| Formula | Space group | Case | Theory | Remark | Result | experiment |
|---|---|---|---|---|---|---|
| V2Se3 | P21/m | - | r²SCAN | - | mean atomic volume 20.0 Å3/atom | - |
| wolframite-type MgWO₄ | - | W(4f7/2) photoemission peak | HSE | - | BE relative to the VBM 32.31 eV | - |
| Sr4PBiO | I4mm | - | GGA-PBEsol | - | lowest optical phonon frequency at Γ (imaginary shown as negative) 56.07 cm-1 | - |
| Ti₄WRu₅ | P4/mmm, #123 | - | r²SCAN | - | avg. Im ε_inter for λ from 800 to 2500 nm 33 | - |
| TmCuB₅O₁₀ | Ibam, #72 | - | r²SCAN+U | 4f levels left out | computed Eg (direct) 2.87 eV | - |
| Ag₃TcI₂Cl₆ | C2/m, #12 | - | r²SCAN+rVV10 | - | m(Tc) 1.84 μB; m(I) -0.08 μB | - |
| SrCa₂MnAsF₅ | P6₃mc, #186 | - | r²SCAN+U | - | formation energy from the elements -3.32 eV atom⁻¹ | - |
| InTa₃S₆ | P6₃/mcm, #193 | - | r²SCAN | - | D(EF) with spin-orbit interaction 0.44 per eV per atom | - |
| ullmannite-type BiIrSe | - | - | r²SCAN+rVV10 | - | largest eigenvalue of κ_lat (r2SCAN, phonon BTE, T = 300 K) 13.93 W/m·K; isotope effect P = κ_pure/κ_nat − 1 on the lattice thermal conductivity at 300 K in vdW-corrected r2SCAN 0.7 % | - |
| Ba3In4O9 | R32 | O vacancy | HSE | further charges may be stable; The perfect crystal gains by a distortion that a defect or a carrier set off in another calculation, so it is probably unstable at 0 K, and these numbers are for the undistorted form | double donor level (+1/+2) above Ev 2.66 eV; double donor level (+1/+2) below Ec 0.42 eV; donor level (0/+1) above Ev 2.68 eV; donor level (0/+1) below Ec 0.40 eV | - |
| L12 ScAl3 | Pm-3m | - | PBE+D3 | - | aggregate shear modulus 79.8 GPa; tensile modulus (isotropic) 187 GPa; orientation-averaged Poisson's ratio 0.171; elastic modulus C11 197 GPa; elastic modulus C12 43.3 GPa; elastic modulus C13 43.3 GPa | shear modulus = 68 GPa, Young's modulus = 166 GPa (L1_2, 298 K), Poisson's ratio = 0.22 (L1_2, 298 K) |
| Th₄CmO₁₀ | I4/mmm, #139 | - | r²SCAN | - | density-of-states mass of conduction electrons 4.2 m₀; effective DOS Nc (T = 300 K) 2.2e+20 per cm³; separation between the lowest conduction band and the next one of the same spin 2.93 eV; mh 1.9 m₀; valence band DOS mass 3.8 m₀; effective density of states for holes at T = 300 K 1.9e+20 per cm³ | - |
| SnC | P3m1 | +1.6% biaxial strain in the (0001) plane | MACE-MPA-0 (machine-learned potential) | - | mean atomic volume 16.5 Å3/atom | - |
| TlGdAgTe₃ | Cmcm, #63 | - | r²SCAN+rVV10 | - | D(EF) with spin-orbit interaction 0.43 per eV per atom | - |
| WMoO₆ | Amm2, #38 | - | r²SCAN | - | theoretical density 5.53 g/cm3; energy above the convex hull of competing phases 7 meV per atom; E_coh 6.01 eV atom⁻¹ | - |
| α-AgSbS₂ | C2/c, #15 | at 300 K | r²SCAN | - | phonon thermal conductivity along the a axis 0.81 W/m·K; lattice contribution to the b-axis thermal conductivity 0.59 W/m·K; κL along c 0.76 W/m·K | AgSbS2 (alloy, Fm-3m): thermal conductivity = 0.4 W/(m K) (300 K); AgSbS2 (phase not stated): thermal conductivity = 0.5 W/(m K) (298 K) |
| TbGa₆ | P4/nbm, #125 | - | r²SCAN | - | real part of the dielectric function at 633 nm -0.45; imaginary part of the relative permittivity at 633 nm 37 | - |
| CrN | P6₃/mmc, #194 | at 300 K | r²SCAN | - | lattice thermal conductivity along the a axis within a single 100 nm grain 29 W/m·K; b-axis κph within one 100 nm crystallite 29 W/m·K; intragranular κ_lat along the c axis (grain size 100 nm) 39 W/m·K | - |
| CsNbN₂ | Fd3̄m, #227 | free carriers (electrons) | r²SCAN + SOC | - | peak relaxation-time-normalized power factor at 600 K with S at least 100 μV K⁻¹ in absolute value 16 ×10¹⁰ W/(m K² s) | - |
| Sr₄Ga(CN₂)N₃ | P2₁/c, #14 | - | r²SCAN | - | mean atomic volume 16.8 Å3/atom | volume = 16.73 Å³/atom (150 K, diffraction) |
| NiCo₂IrSe₈ | P2/m, #10 | - | r²SCAN | - | computed band-gap energy 0.00 eV | - |
| Hf₅BN₄ | I4/m, #87 | - | r²SCAN | - | shear modulus 181 GPa; E 439 GPa; ν 0.21; theoretical density 13.2 g/cm3; bulk modulus under hydrostatic loading 255 GPa; universal elastic anisotropy index 0.08 | - |
| Yb₂Si₂O₇ | C2/m, #12 | - | r²SCAN | - | 46 component of the elastic stiffness tensor in Voigt notation 23.5 GPa | - |
| Y3Rh8In | R3m | - | r²SCAN | - | bulk elastic modulus 168 GPa | - |
| zinc-blende InP | F-43m | O on P's site next to Se on P's site | r²SCAN | - | metastable double donor level (+1/+2) above Ev 0.61 eV | - |
| La₅SeP₄ | R3̄m, #166 | - | PET-MAD-S 1.6 (machine-learned potential) | - | VRH shear modulus G 42.27 GPa; E_VRH 105.1 GPa; elastic modulus C11 122.2 GPa; elastic modulus C12 34.11 GPa; elastic modulus C13 48.70 GPa; elastic modulus C33 106.5 GPa | - |
| BiGeTe3 | P-31m | As on Te's site | r²SCAN+rVV10 with HSE06 band edges | - | acceptor level (-1/0) above Ev 0.01 eV; acceptor level (-1/0) below Ec 0.74 eV | - |
| AgAsSeO6 | P312 | at 300 K | r²SCAN | - | lattice thermal conductivity along the a axis within a single 100 nm grain 7.2 W/m·K; b-axis κph within one 100 nm crystallite 7.2 W/m·K; intragranular κ_lat along the c axis (grain size 100 nm) 1.0 W/m·K | - |
| Co₄Ga₃Ge | P4/mmm, #123 | - | GGA-PBEsol | - | electronic density of states near the Fermi level (within about 0.2 eV) 0.544 states/eV per atom; spin polarisation near the Fermi level 33.13 %; VRH shear modulus G 61.42 GPa; E_VRH 166.6 GPa; elastic modulus C11 244.5 GPa; elastic modulus C12 169.5 GPa | - |
| HfZrN₂ | R3̄m, #166 | (101̄7) slab | r²SCAN+rVV10 | - | electron work function 2.91 eV | - |
| Na₈SnSi₆O₁₈ | R3̄m, #166 | free carriers (electrons) | HSE06 + SOC | - | Seebeck coefficient (1e+18 cm⁻³ doping, 300 K) -400 μV K⁻¹; Seebeck coefficient (1e+19 cm⁻³ doping, 300 K) -210 μV K⁻¹; Seebeck coefficient (1e+20 cm⁻³ doping, 300 K) -67 μV K⁻¹ | - |
| MgZn₂Te₃ | Cc, #9 | Zn antisite on the Te site (Zn_Te), site 4a at 0.37 0.24 0.63 | DD-RSH-CAM | - | double donor level (+1/+2) above Ev 1.29 eV; double donor level (+1/+2) below Ec 1.83 eV; donor level (0/+1) above Ev 1.33 eV; donor level (0/+1) below Ec 1.79 eV; acceptor level (-1/0) above Ev 2.05 eV; acceptor level (-1/0) below Ec 1.08 eV | - |